Calculated properties

When CmCd3P3 [P63/mmc] is calculated with r2SCAN meta-GGA, the Cm-site μ_spin magnitude (incl. SO coupling) is 6.55 μ_B.
When YPd4In3 [P4/mmm] is calculated with r2SCAN meta-GGA, the reflectance (λ = 450 nm) is 43 %, the reflectance (λ = 550 nm) is 48 %, the reflectance (λ = 633 nm) is 46 % and the reflectance (λ = 650 nm) is 49 %.
When Fr2CrCl5·4H2O [C2/c] is calculated with r²SCAN+U, the average QTAIM atomic volume of Fr is 43.5 Å³, the average QTAIM atomic volume of Cr is 8.2 Å³, the average QTAIM atomic volume of O is 17.1 Å³, the average QTAIM atomic volume of H is 2.0 Å³ and the average QTAIM atomic volume of Cl is 34.8 Å³.
We ran r²SCAN with HSE06 band edges on the Ti3SiC2/InGaAs2(001) interface (remark: this method failed a lab check: a barrier's change between two contacts on one III–V crystal; this method failed a lab check: a barrier's change between two nitrides or other such compounds on Si or Ge) and found that its barrier height Φ_Bn is -0.279 eV and its barrier height Φ_Bp is 0.798 eV.
When LiB6C [Amm2] is calculated with r²SCAN with spin–orbit coupling, the intrinsic a-axis conductivity normalised by the relaxation time τ at 900 K is 0.00074 ×10¹⁸ per Ω m s, the undoped conductivity σ along lattice vector b divided by scattering time τ at 900 K is 0.00024 ×10¹⁸ per Ω m s and the c-axis electrical conductivity per relaxation time σ/τ of the undoped material at 900 K is 0.00064 ×10¹⁸ per Ω m s.
Measurements on Hf3Ir5B2 (P4/mbm) find a volume of 14.25 Å³/atom (diffraction). We ran DFT (PBEsol) on Hf3Ir5B2 [P4/mbm] and found that its volume per atom is 14.2 Å^3/atom.
We ran r2SCAN meta-GGA on LaMgRh2Ga2 [P-3m1] and found that its average Bader charge of La is 1.54 e, its average Bader charge of Mg is 1.59 e, its average Bader charge of Rh is -1.38 e and its average Bader charge of Ga is -0.18 e.
We ran HSE06 hybrid DFT on SrLaAuSeS2 [Cmcm] and found that its calculated E_g is 2.43 eV.
When a neutral Sb vacancy in Zr5Sb3S [P-31m] (54-atom cell, from the pure elements) is calculated with r2SCAN meta-GGA, the formation enthalpy is 3.22 eV.
We ran r2SCAN meta-GGA on BaSc2S4 [Pnma] (absolute temperature 300 K) and found that its median mean free path of heat-carrying phonons is 31 nm, its median phonon group velocity (heat-carrying modes) is 2.8 km s⁻¹ and its median relaxation time τ of the heat carriers is 10 ps.
When BaSrS2 [P63/mmc] is calculated with r²SCAN+rVV10, the bulk elastic modulus is 49 GPa.
When beta-V2O(PO4) [I41/amd] is calculated with DFT (PBEsol), the Drude plasma energy ħω_p in the majority-spin channel is 1.3 eV, the majority-spin electronic density of states N_↑(E_F) is 0.43 per eV per atom, the e–ph coupling parameter λ_maj of majority-spin electrons is 1.30, the λ_tr (majority spin) is 1.32, the plasma frequency of the minority-spin carriers is 1.4 eV and the minority-spin density of states at the Fermi level is 0.06 per eV per atom.
When Cd2Be2S3Se [R3m] (uniaxially strained by -0.5% along [1-100]) is calculated with r2SCAN meta-GGA, the lowest ω_opt(Γ) (< 0 if imaginary) is 31.69 1/cm, the ε_∞ (isotropic average) is 5.460 and the n_avg (long-wavelength limit, mean over directions) is 2.337.
When TaTe2 [Fmm2] is calculated with r²SCAN+rVV10, the number of electrons in occupied 5d states per Ta atom is 4.0, the mean energy of the filled tantalum 5d states measured from the Fermi level is -2.33 eV, the number of electrons in occupied 5s states per Te atom is 1.8, the mean energy of the filled tellurium 5s states measured from the Fermi level is -11.14 eV, the number of electrons in occupied 5p states per Te atom is 4.2 and the mean energy of the filled tellurium 5p states measured from the Fermi level is -2.79 eV.
When Sr3Ti2RuO9 [P-3m1] is calculated with r2SCAN meta-GGA, the bulk elastic modulus is 192 GPa.
We ran r2SCAN meta-GGA on Ti3NbMn2 [P4/mmm] and found that its stiffness matrix element C11 is 219 GPa, its stiffness matrix element C12 is 80.6 GPa, its stiffness matrix element C13 is 83.0 GPa, its stiffness matrix element C33 is 191 GPa, its stiffness matrix element C44 is 43.1 GPa and its stiffness matrix element C66 is 33.9 GPa.